Calculated properties

Crystal	Space group	Case	Theory	Result	expt.
BaOsO3	Pm-3m	-	r2SCAN	Fermi-level density of states g(EF) in the presence of SOC 0.41 per eV per atom	-
CaBi2F12	P-1, #2	-	r2SCAN and r2SCAN+rVV10	electronic dielectric constant 2.34; ε_ionic 3.58; refractive index (RI) 1.53; Δn 0.015; optical reflectivity at photon energies below Eg 0.044; electronic polarizability 16.3 Å³ per formula unit	-
cadmium sulfide (CdS)	Pmmn, #59	-	LDA	volume per atom 27 Å3/atom	CdS (F-43m): volume 24.81 Å³/atom (diffraction)
FeCo9	P4/m, #83	-	r2SCAN	density 8.92 g/cc; energy of cohesion 4.73 eV/atom; electronic DOS g(EF) 0.67 per eV per atom	-
CrPSe3S	C2/m	(111) surface, ending in Se over CrS	r2SCAN+rVV10	outward relaxation of surface Se atoms relative to the slab center -0.08 Å	-
Tl2CuHgBr6	C2/m	-	r2SCAN+rVV10	energy separation to the next valence band of the same spin 0.37 eV	-
La2YS3	P-3m1, #164	-	r2SCAN	volume per atom 24 Å3/atom	-
ScZr3C3O	P4/mmm	-	r2SCAN	G 168 GPa; Young's modulus of elasticity 401 GPa	-
Sr5MgZn4	P4/mmm	-	r2SCAN	volume per atom 31 Å3/atom	-
bixbyite indium oxide	-	Cu in an interstitial position (Cu_i)	HSE06	ZPL position for hole capture by a center of charge +1 1.46 eV; relaxation energy for hole capture in charge state +1 1.05 eV; average vibrational quantum for hole capture by a center of charge +1 47 meV; lower limit on the Huang–Rhys factor for hole capture by a center of charge +1 22.2; ΔEb (classical, nonradiative hole capture, q = +1) 0.04 eV	-
Hf3TaS6TeSe	Cm, #8	-	LDA	electronic density of states near the Fermi level (within about 0.4 eV) 0.349 states/eV per atom	-
Ti2Nb10InSn3	Pmmm, #47	-	r2SCAN	Ti-3d N(EF) per eV per Ti atom 1.54; Nb-4d N(EF) per eV per Nb atom 1.45; In-5s N(EF) per eV per In atom 0.050; In-5p N(EF) per eV per In atom 0.40; Sn-5s N(EF) per eV per Sn atom 0.037; Sn-5p N(EF) per eV per Sn atom 0.33	-